First-principles data

Within MACE-MPA-0 (machine-learned potential), MoAs2 in P-6m2 (remark: doubtful: it relaxed to a cell whose proportions differ from the given one's by over 8%) is found to have an average volume per atom of 18.7 A^3/atom. When MoAs2 (C2) is measured, the volume is 16.77 Å³/atom (diffraction).